Calculated properties

crystal	symmetry	system	theory	cell volume per atom [Å³ per atom]	lab value
ScGaN2	R-3m	+1% biaxial strain in the (0001) plane	PET-MAD-S 1.6 (machine-learned potential)	10.5	-
Cu4H	Pm-3m	-	DFT-r2SCAN	9.7	-
Li₂Ca₂(CO₃)₃	R32, #155	-	DFT-r2SCAN	11.7	-
Th2MgTe	Fm-3m	-	DFT-PBEsol	27.8	-
3R-copper indium oxide	-	-	DFT-PBE	14.2	volume 13.60 Å³/atom (diffraction)
LiCuSe	Pca2₁, #29	-	DFT-r2SCAN	17.4	-
CsLuO₂	P3₁21, #152	-	DFT-r2SCAN	22.8	-
WC-type molybdenum monocarbide	-	-1.5% axial strain in the [11-20] direction	DFT-PBEsol	10.1	-
HfTiN2	P-6m2	-	DFT-PBEsol	10.4	-
LiThCd₂	Fm-3m, #225	-	DFT-PBEsol	23.6	-
β-mercury(II) sulfide	-	-	WC	26.0	volume 25.05 Å³/atom (diffraction)
GaAlTe₄	Cm, #8	-	HSE06+D3	29.5	-
elpasolite Cs₂NaLuBr₆	Fm-3m, #225	-	DFT-r2SCAN	35.6	-
Heusler HfPd₂Al	Fm-3m, #225	at p = 4 GPa	DFT-r2SCAN	16.0	-
Ca₃BN₃	P4/mmm, #123	(001) biaxial strain, ε = -3.6%	DFT-PBE	14.2	unstrained Ca3BN3 (P4/mmm): volume 14.78 Å³/atom (diffraction)
Li3Mg3Cu2	I-4m2	-	DFT-r2SCAN	17.1	-
zinc-blende beryllium selenide	F-43m, #216	at p = 8 GPa	GFN1-xTB (tight binding)	15.8	-
In₂GaN₃	P-3m1, #164	-	BLYP	12.5	-
LaCo3Ni2	Cmmm	-	DFT-r2SCAN	14.4	-
Cs₂(N₃)Br	P4/mbm, #127	-	r2SCAN+rVV10	26.7	-
ThFe4P12	Im-3	-	DFT-r2SCAN	13.9	volume 13.96 Å³/atom (diffraction)
Ca3MgO4	Pm-3m	-	DFT-PBEsol	12.7	-
sphalerite (zinc monosulfide)	-	-2.4% axial strain in the [111] direction	PBE+D3(BJ)	19.6	unstrained ZnS (F-43m): volume 20.51 Å³/atom (diffraction)
TlAlF4	C2/c	-	DFT-r2SCAN	13.6	TlAlF4 (P4/mmm): volume 13.87 Å³/atom (diffraction)